Simulation summary

When rhombohedral SrIrGe2 (space group R-3m) is calculated with GGA-PBEsol, the softest optical mode frequency at q = 0 (negative if unstable) is 64.21 1/cm, the phonon resistivity ρ_ph perpendicular to c at T = 300 K is 51.57 μΩ·cm, the c-axis electron-phonon resistivity at 300 K is 288.1 μΩ·cm, the λ_e-ph is 0.920 and the electron mean free path (EMFP) at 300 K is 2.410 nm.
We ran r²SCAN on dolomite-type SrSn(BO3)2 (space group R-3) and found that its highest infrared-active longitudinal optical mode frequency is 1392 1/cm.
We ran r²SCAN on monoclinic Ca3Cu3Ge (space group C2/m) and found that its ε″ (interband, 0.5 eV) is 72, its ε″ (interband, 0.75 eV) is 41, its ε″ (interband, 1 eV) is 30, its ε″ (interband, 1.25 eV) is 21, its ε″ (interband, 1.5 eV) is 16 and its ε″ (interband, 2 eV) is 12.
When PbCuHgO4 (space group Imma) is calculated with r2SCAN+U, the Pb 6s partial density of states at the Fermi level per eV per Pb atom is 0.00, the Pb 6p partial density of states at the Fermi level per eV per Pb atom is 0.00, the Cu 3d partial density of states at the Fermi level per eV per Cu atom is 0.016, the Hg 5d partial density of states at the Fermi level per eV per Hg atom is 0.003 and the O 2p partial density of states at the Fermi level per eV per O atom is 0.016.
We ran r2SCAN+rVV10 with HSE06 band edges on the point defect Co_Ge in tetragonal Hg2GeSiAs4 (space group I-4) (at the allowed chemical potentials that minimize its formation energy) (remark: further charges may be stable) and found that its energy of defect formation with the Fermi level at the gap centre is 1.92 eV.
We ran r²SCAN on BiInTeO6 (space group P-31c) and found that its √⟨u_c²⟩ of Bi at 298 K is 0.076 Å, its root mean square atomic displacement (Bi, ⊥ c, 298 K) is 0.082 Å, its √⟨u_c²⟩ of In at 298 K is 0.097 Å, its root mean square atomic displacement (In, ⊥ c, 298 K) is 0.064 Å, its √⟨u_c²⟩ of Te at 298 K is 0.068 Å and its root mean square atomic displacement (Te, ⊥ c, 298 K) is 0.057 Å.
When trigonal YSc3In2N6 (space group P3m1) is calculated with optB86b-vdW, the harmonic mean of the directional hole effective masses is 0.417 m₀.
When HfZrO4 (space group I4_1/a) is calculated with r²SCAN, the highest infrared-active longitudinal optical mode frequency is 735 1/cm.
We ran r2SCAN with HSE06 band edges on Ti on Al's site in berlinite (AlPO4) (space group P3121) and found that its unpaired-electron count n_unp at a net charge of +1 is 0.00, its unpaired-electron count n_unp at a net charge of 0 is 1, its unpaired-electron count n_unp at a net charge of -1 is 0.00 and its unpaired-electron count n_unp at a net charge of -2 is 1.
Experiment gives TiSi2 (Fddd) a longitudinal speed of sound of 8.63 km/s (at room temperature, from the elastic constants, on a single crystal), a transverse speed of sound of 5.345 km/s (single crystal, Hill average of Nakamura's measured single-crystal elastic constants), a mean speed of sound of 5.894 km/s (single crystal, Hill average of Nakamura's measured single-crystal elastic constants) and a Debye temperature of 662 K (single crystal, calorimetric, T^3 term of the specific heat). We ran r²SCAN on hexagonal C40 TiSi2 (remark: metallic, and in good metals electrons carry most of the heat) and found that its electronic thermal conductivity from the Wiedemann–Franz law at 300 K is 54 W/mK, its bulk-to-shear modulus ratio is 1.19, its longitudinal speed of sound is 8.82 km s⁻¹, its transverse sound velocity is 5.56 km s⁻¹, its average sound velocity is 6.11 km s⁻¹, its T_Debye is 756 K and its lower limit of lattice thermal conductivity is 1.9 W/mK.
We ran GGA-PBEsol on trigonal Sc6Sn2C (space group P-3m1) and found that its ΔE_f is -0.7 eV/atom.
When the neutral point defect H_i in monoclinic Cs2BeO2 (space group C2/m) (supercell size: 30 atoms) is calculated with DD-r2SCANH (remark: doubtful: the moment doesn't fit the electron count, so bands are partly filled on this k-mesh), the calculated largest energy gap near the Fermi level is 3.855 eV, the calculated energy separation between the highest filled and lowest empty states is 0.000 eV, the total magnetic moment per cell is 0.750 μB and the maximum site-projected spin moment is 0.044 μB.
When monoclinic TiTaO4 (space group C2/m) is calculated with GGA-PBEsol (remark: doubtful), the average volume per atom is 13 Å³/atom.
We ran PET-OMat-S (machine-learned potential) on tetragonal MgCuSb2 (space group P4/nmm) and found that its average volume per atom is 22 Å³/atom.
When tetragonal Mn6GePo4 (space group P4/n) is calculated with r2SCAN+rVV10, the ΔE_f is -0.2 eV/atom.
When monoclinic Ba2SrIn2P4 (space group C2/m) is calculated with r²SCAN, the ΔE_f is -1.0 eV/atom.